First-principles data

crystal & symmetry & system & measured & functional & remark & result \\
\hline
fcc Co (110) on ZnTe (110) & - & - & - & r2SCAN+rVV10 with HSE06 band edges & this method failed a lab check: a barrier's change between two metals on one substrate & Schottky barrier height for electrons 0.987 eV; Schottky barrier height for holes 1.05 eV \\
Ga1 Mg1 Y2 & P4/mmm, No. 123 & - & - & r2SCAN & - & D(E$_{F}$) 0.50 per eV per atom \\
Ag2 Cu1 N4 O12 & P$\bar{1}$, No. 2 & - & - & r2SCAN & - & C45 1.4 GPa; C46 -1.0 GPa; C56 -4.6 GPa \\
Bi3 Hf6 Ir6 Pd1 Pt2 Sb6 Sc3 & Imm2, No. 44 & gap: HSE06, wavelength: 365, period: 100, width: 28, height: 150 & - & Meep, on r2SCAN with the gap of HSE06 & - & wire-grid extinction ratio (ER) at λ = 365 nm 58.6 dB; WGP transmittance at 365 nm 63 % \\
P1 U1 V1 & Pnma, No. 62 & - & - & r2SCAN & - & D(E$_{F}$) 0.86 per eV per atom \\
Bi2Pt2O7 & Fd-3m & interstitial H, in equilibrium with the phases into which the crystal would decompose & - & r2SCAN with HSE06 band edges & - & formation energy at the VBM for charge state +1 0.32 eV; formation energy at the VBM for charge state 0 1.92 eV; formation energy at the VBM for charge state -1 4.13 eV \\
σ-Ta2Al & P42/mnm & - & - & r2SCAN & - & rigidity modulus 107 GPa; Young's modulus E 270 GPa \\
Tl2BiSbTe4 & P2/m & - & - & r2SCAN+rVV10 & - & centroid of the occupied Te 5p PDOS (E$_{VBM}$ = 0) -2.53 eV \\
Al1 Ga3 P4 & I$\bar{4}$2m, No. 121 & Al vacancy & - & r2SCAN with HSE06 band edges & further charges may be stable & number of unpaired electrons in the +3 charge state 0.00; number of unpaired electrons in the +1 charge state 0.00; number of unpaired electrons in the -2 charge state 1; number of unpaired electrons in the -3 charge state 0.00 \\
Bi1 Pt8 Sr3 & R3m, No. 160 & - & - & r2SCAN & - & ε′(633 nm) 0.62; imaginary part of the relative permittivity at 633 nm 20 \\
Hf6 Sn2 Zn1 & P$\bar{6}$2m, No. 189 & - & - & r2SCAN & - & D(E$_{F}$) 0.69 per eV per atom \\
ThIr$_{5}$ (10$\bar{1}$0) on MgAs$_{4}$ (101) & - & - & - & r2SCAN+rVV10 with HSE06 band edges & this method failed a lab check: a barrier's change between two metals on one substrate & Schottky barrier height for electrons 0.78 eV; Schottky barrier height for holes 0.62 eV \\
Au1 Ca1 Se3 Y1 & P2$_{1}$/m, No. 11 & Se vacancy, 2e site at (0.68, 0.25, 0.47), most favorable growth conditions for the defect & - & r2SCAN with HSE06 band edges & further charges may be stable & formation energy at the VBM for charge state +2 1.42 eV; formation energy at the VBM for charge state +1 1.68 eV; formation energy at the VBM for charge state 0 1.26 eV \\
Al4 Mg1 Pd3 Y2 & P$\bar{4}$m2, No. 115 & Cu substitutional on Pd (8-fold site), on 1 of 12 sublattice sites & - & HSE06 & - & energy of substitution 1.65 eV \\
P2S3 & P21/c & - & - & r2SCAN+rVV10 & - & κ$_{L}$ along a at 300 K (BTE, r2SCAN) 4.19 W m⁻¹ K⁻¹; BTE-calculated b-direction phonon thermal conductivity κ$_{ph}$ at 300 K in r2SCAN 1.02 W m⁻¹ K⁻¹; phonon thermal conductivity along the c axis at 300 K from r2SCAN Boltzmann transport calculations 9.67 W m⁻¹ K⁻¹; thermal-conductivity-weighted median phonon mean free path at 300 K from r2SCAN BTE calculations 16.7 nm; isotopically pure average lattice thermal conductivity at 300 K (r2SCAN, BTE) 5.15 W m⁻¹ K⁻¹; four-phonon contribution to the total scattering rate of heat-carrying phonons at 300 K (BTE, r2SCAN) 8.2 % \\
Cs2 Se4 Sr1 Th1 & P2/m, No. 10 & - & - & r2SCAN & - & non-SOC r2SCAN band gap 2.26 eV \\
Hf1 Te4 Ti1 & P2/m, No. 10 & - & - & r2SCAN+rVV10 & - & bulk interlayer spacing 6.68 Å; shortest interlayer contact distance d$_{min}$ 3.91 Å \\
Mn3 S8 Ti3 & R$\bar{3}$m, No. 166 & - & - & r2SCAN+SOC & - & m$_{orb}$(Ti) for M ∥ c -0.007 Bohr magnetons; m$_{L}$(Ti) with spins along the a direction -0.010 Bohr magnetons \\
Al1 Mn1(100) surface & Pmma, No. 51 & top layer Al1 Mn1, then Al1 Mn1 & - & r2SCAN & - & mean in-plane tensile surface stress 0.5 N/m \\
Cu2 Mg1 O4 & P2/c, No. 13 & - & - & r2SCAN & - & enthalpy of formation -1.22 eV per atom \\
Na2Ti2Sb2O & I4/mmm & - & a = 4.153, c = 16.56 Å (diffraction) & rVV10 & - & cell parameter a 4.174 Å; c-axis length 16.682 Å \\
Fe6 Ge2 Si1(10$\bar{1}$0) surface & P$\bar{6}$2m, No. 189 & top layer Fe, then Ge & - & r2SCAN & - & surface energy per unit area 1.69 J m-2 \\
Bi1 Cd6 Mg6 P23 Sn12(1$\bar{2}$0) surface & P1, No. 1 & - & - & r2SCAN & - & surface energy per unit area 0.71 J m-2 \\
Au1 Fe5 Pd6 & Immm, No. 71 & - & - & r2SCAN+SOC & - & spin magnetization 1.25 T \\
Fe2 O16 P4 Pb3 & P2$_{1}$/c, No. 14 & - & - & r2SCAN+U shifted to the HSE06 gap & - & refractive index n (λ → ∞) 1.88; optical dielectric constant 3.55; optical constant n at 589 nm 1.93; long-wavelength birefringence 0.019; double refraction for 589 nm light 0.021; Abbe number (ν$_{d}$) 23 \\
InGaZnO4 & P2/m & Sn on Ga's site next to a vacancy of Ga, an ordered alloy & - & HSE06 & the host may rearrange around Sn_Ga–v_Ga(+1) & metastable E(0/+1) - E$_{VBM}$ 1.52 eV; metastable E$_{CBM}$ - E(0/+1) 1.46 eV \\
Ir1 La8 Rh3 & Cm, No. 8 & - & - & r2SCAN & elastically unstable & C11 31.9 GPa; C12 27.7 GPa; C13 19.3 GPa; C22 67.4 GPa; C23 23.5 GPa; C33 24.9 GPa \\
Ti3AlC & Pm-3m & - & - & r2SCAN & - & enthalpy of formation -0.69 eV per atom \\
Bi1 Br8 Hg2 Tl1 & P$\bar{1}$, No. 2 & - & - & r2SCAN+rVV10 & - & mean atomic volume 33.7 Å3/atom \\
H2 O10 U3 & P$\bar{1}$, No. 2 & - & - & r2SCAN & - & Fröhlich coupling constant α for electrons 8.68; Fröhlich α (holes) 4.88; polaron binding energy E$_{p}$ (holes) 340 meV; effective LO phonon energy ħω_LO 65 meV \\
Ga3 Mg5 Na2 & I4/mmm, No. 139 & - & - & r2SCAN & - & mean atomic volume 22.7 Å3/atom \\
GaAs0.5625Sb0.4375/In0.1875Ga0.8125As on In0.1875Ga0.8125As(001) & - & - & - & HSE06+SOC & - & conduction band offset (second layer relative to the first layer) -0.331 eV; valence band offset (first layer relative to the second layer) 0.484 eV; calculated energy gap of the first layer 0.828 eV; calculated energy gap of the second layer 0.981 eV \\